Calculated properties

[r2SCAN+rVV10] Bi3PdSr (space group Pmn21): plasma frequency = 3.65 eV, root-mean-square Fermi velocity = 5.54 ×10⁵ m/s, bulk resistivity × electron mean free path = 23.2 ×10⁻¹⁶ Ω m², smallest principal plasma frequency = 3.51 eV, ħω_p (max) = 3.84 eV, product of bulk resistivity and mean free path (ρ_0λ) along the optimal axis = 21.8 ×10⁻¹⁶ Ω m²
[HSE06 with r2SCAN's spin-orbit shift] monolayer SnSe stacked on monolayer BiOI (remark: unreliable, as it has next to no gap): calculated E_g(BiOI) = 2.015 eV, calculated E_g(SnSe) = 1.510 eV
[r2SCAN shifted to the HSE06 gap] K2CdO2 (space group Pbcn): refractive index extrapolated to infinite wavelength = 1.81, optical permittivity ε_opt = 3.29, refractive index at 589 nm = 1.89, Δn(λ → ∞) = 0.121, Δn at 589 nm = 0.130, ν_d = 11
[r2SCAN with spin–orbit coupling] AgErSi (space group P-62m) (remark: The undoped crystal's own electrons and holes change the coefficient by 10 μV/K or more up to 10²¹ per cm³ at 300 K, up to 10²¹ at 600 K and up to 10²¹ at 900 K, and the second set's often at heavier doping and lower temperature too. Those values, of which some even have their sign reversed, hang on the overlap, and on giving electrons and holes the same relaxation time. r2SCAN can close a real gap. In the DFT code and without spin-orbit coupling, HSE06 gives these bands no gap): intrinsic electron or hole concentration at 300 K = 2.9e+20 cm^-3, intrinsic electron or hole concentration at 600 K = 3.5e+20 cm^-3, intrinsic electron or hole concentration at 900 K = 4.4e+20 cm^-3
[r²SCAN] Ge2B2O5 (space group P1), at 300 kelvin: median group velocity v_g of the heat carriers in the most thermally resistive direction = 1.7 km/s, median relaxation time τ of the heat carriers in the most thermally resistive direction = 16 ps
[r2SCAN+U+rVV10] VNpHgI6 (space group P312): net magnetization = 0.67 μ_B/atom
[r²SCAN] AuPt3Sr4 (space group Pmm2): ε_2^inter(3 eV) = 10, ε_2^inter(5 eV) = 4.9
[MGGAC] Ni7CoSi2Ge2 (space group Pm): N(E) within ~0.4 eV of E_F = 0.437 states/eV per atom
[r²SCAN] thortveitite-type Sc2Ge2O7 (space group C2/m): average volume per atom = 12.5 Å³ per atom
[HSE06 with spin–orbit coupling] interface of GaN with In0.3125Al0.375Ga0.3125N grown on GaN(0001): calculated E_g(GaN) = 3.223 eV, calculated E_g(In0.3125Al0.375Ga0.3125N) = 2.672 eV
[r²SCAN] Ni2Mg3Sc2 (space group Cmmm): plasma frequency = 4.33 eV, root-mean-square Fermi velocity = 5.28 ×10⁵ m/s, bulk resistivity × electron mean free path = 14.8 ×10⁻¹⁶ Ω m², smallest principal plasma frequency = 3.81 eV, ħω_p (max) = 4.79 eV, product of bulk resistivity and mean free path (ρ_0λ) along the optimal axis = 13.0 ×10⁻¹⁶ Ω m²
[r²SCAN] U2V2O11 (space group P21/c): average volume per atom = 16.1 Å³ per atom; vs expt.: volume = 15.70 Å³/atom (diffraction)
[r2SCAN with HSE06 band edges] CdBiS2Br (space group C2/m), S monovacancy, 4i site at (0.36, 0, 0.95) (remark: further charges may be stable): ZPL (h⁺ capture at q = 0) = 1.54 eV, E_rel (h⁺ capture at q = 0) = 0.72 eV, mean phonon energy E_ph for capture of a hole by the 0 charge state = 15 meV, Huang–Rhys factor S (lower bound, hole capture, q = 0) = 49.3, classical barrier height E_b for nonradiative h⁺ capture at q = 0 = 0.24 eV, photoluminescence peak energy for radiative recombination of a valence-band hole with the defect in charge state 0 = 0.83 eV
[SevenNet-0 (machine-learned potential)] BaCaBi2O4I2 (space group Amm2), +3% biaxial strain in the (001) plane: strain energy E_s = 12.61 meV atom⁻¹, mean in-plane stress (negative in compression) = 2.686 GPa
[r²SCAN] Rh4NiV3 (space group Pmma): average volume per atom = 13.1 Å³ per atom
[r²SCAN] Nb7BaO9 (space group P4/mmm), neutral Ba monovacancy, Ba-rich: unrelaxed defect formation energy = 4.92 eV, Δμ_tot = 0.0 μB